crystal & symmetry & case & measured & functional & remark & result \\
\hline
Gd$_2$AlSiI$_2$ & P3m1, No. 156 & - & - & r2SCAN+rVV10 & - & Gd 5d PDOS at E$_F$ (states/eV/Gd atom) 0.44; Gd 4f PDOS at E$_F$ (states/eV/Gd atom) 0.047; Al 3p PDOS at E$_F$ (states/eV/Al atom) 0.13; Si 3p PDOS at E$_F$ (states/eV/Si atom) 0.13; I 5p PDOS at E$_F$ (states/eV/I atom) 0.038 \\
La$_2$SnS$_5$ & Pbam, No. 55 & - & - & r2SCAN+rVV10 & - & ρ$_{calc}$ 5.14 g/cm3; energy relative to the most stable decomposition products -30 meV per atom; cohesive energy 5.24 eV atom⁻¹ \\
ScHf3Zr6 & C2/m & - & - & DFT-r2SCAN & - & Sc 3d PDOS at E$_F$ (states/eV/Sc atom) 0.49; Hf 5d PDOS at E$_F$ (states/eV/Hf atom) 0.85; Zr 4d PDOS at E$_F$ (states/eV/Zr atom) 0.81 \\
CsSeCN (cesium selenocyanate) & Pnma, No. 62 & (001)-oriented surface, Se termination above Cs, from the bulk band edges & - & DFT-HSE06 & - & E$_{vac}$ − E$_{CBM}$ 0.83 eV \\
Rb$_2$BaCd$_2$O$_4$ & C2/m, No. 12 & - & - & DFT-HSE06 & - & calculated bandgap 2.68 eV \\
LaPtSb & P6$_3$mc, No. 186 & - & - & DFT-r2SCAN & - & net magnetization 0.00 μB per atom \\
ZnO (zinc oxide) & - & - & highest zone-centre phonon = 552 cm⁻¹ (the silent B1 mode, at 10 K, by inelastic neutron scattering, on a single crystal) & MACE-MPA-0 (machine-learned potential) & without LO-TO splitting & top zone-centre optical mode 504 cm^-1 \\
Pb$_3$VCl$_8$ & C222, No. 21 & - & - & r2SCAN + SOC & - & magnetic anisotropy constant K 0.020 MJ/m³; magnetic anisotropy energy (MAE) 0.046 meV per magnetic atom; spin-only saturation magnetization μ₀M_s 0.09 T \\
LaC & C2/m, No. 12 & - & - & DFT-HSE06 & - & calculated bandgap 0.00 eV \\
RbU$_2$O$_6$ & P4mm, No. 99 & - & - & harmonic phonons (r2SCAN+U, with PBEsol+U's Born charges) & - & lowest optical phonon frequency at Γ from r2SCAN+U (negative if imaginary) 68 cm^-1; r2SCAN+U maximum zone-center phonon frequency without the nonanalytic correction 739 cm^-1; r2SCAN+U frequency of the lowest cell-doubling zone-boundary phonon (imaginary modes listed as negative) -192 cm^-1; r2SCAN+U most negative phonon frequency (0 if no imaginary modes) -192 cm^-1; highest lattice vibrational frequency from r2SCAN with a Hubbard U correction 825 cm^-1 \\
Na$_2$YAcF$_8$ & I$\bar{4}$m2, No. 119 & - & - & DFT-r2SCAN & - & E$_f$ -3.97 eV atom⁻¹ \\
Nb$_4$Pd$_5$ & I4/mmm, No. 139 & (100)-oriented surface & - & DFT-r2SCAN & - & specific surface energy 1.87 J/m^2 \\